First-principles data

r2SCAN+rVV10 gives MgV₂O₂F₈ (C2/m, No. 12) an elastic constant (C11) of 57.7 GPa, an elastic constant (C12) of 13.6 GPa, an elastic constant (C13) of 12.0 GPa, an elastic constant (C22) of 103 GPa, an elastic constant (C23) of 12.8 GPa and an elastic constant (C33) of 28.2 GPa.

In experiments on unstrained CdO (Fm-3m), the volume is 12.95 Å³/atom (diffraction). B3LYP+SOC gives CdO (R3m, No. 160) (-1% uniaxial strain along [0001]) a volume of 16.8 Å³ per atom.

r2SCAN predicts that Y₄CoRh₃ (P4/mmm, No. 123) has a bulk modulus of 104 GPa.

r2SCAN gives Ti₆NbAl₃ (P2₁/m, No. 11) a nearest neighbours (Ti–Nb) of 2.68 Å, a nearest neighbours (Ti–Al) of 2.75 Å and a nearest neighbours (Ti–Ti) of 2.78 Å.